r²SCAN run on orthorhombic Rh2W (space group Pnma, No. 62) finished: energy above the ground-state hull = 0.0 meV per atom, cohesive energy per atom = 6.55 eV per atom, total DOS at the Fermi energy = 0.49 per eV per atom, band value of the electronic specific heat coefficient = 3.42 mJ/(mol K²), mass density = 15.1 g/cc, formation energy with SOC = -0.255 eV per atom
PBEsol+DMFT run on tetragonal FeLiP (space group P4/nmm, No. 129), at a pressure of 1.5 GPa finished: electronic heat capacity coefficient = 5.076 mJ/(mol K²) [measured: FeLiP (P4/nmm): Sommerfeld coefficient = 16.08 mJ/(mol K²) (at low temperatures, from the heat capacity above Tc, on a polycrystal)]